DFT results

compound, space group, system, theory, result, observed
wurtzite aluminium nitride, -, +0.5% uniaxial strain parallel to [0001], revTPSS, volume 10.5 Å³/atom, unstrained AlN (P63mc): volume = 10.43 Å³/atom (diffraction)
Bi3 Sb1 Te2 Y6, No. 12, -, r²SCAN+rVV10, formation energy -1.35 eV/atom, -
Li₂O(110) covered by Ag(111), -, -, r²SCAN+rVV10, spacing 2.42 Å, -
Ag3 F6 I2 Mn1, No. 12, -, r²SCAN+U, magnetisation 0.14 T; spin polarisation at Fermi level 19 %, -
Fe5 Ni3(110), No. 65, terminated by FeNi over Fe, r²SCAN, work function 4.17 eV, -
ZrMn3Ni12, P4/mmm, -, r²SCAN, resistivity times mean free path along worst axis 32.8 ×10⁻¹⁶ Ω m²; spin polarisation of current 26 %, -
Y2Ir3ZnGa4, P-4m2, -, r²SCAN, volume 17.9 Å³/atom, -
Cs2 Fe2 K4 O5, No. 12, -, r²SCAN with spin–orbit coupling, magnetic anisotropy constant 0.0054 MJ/m³; magnetic anisotropy energy 0.0046 meV per magnetic atom, -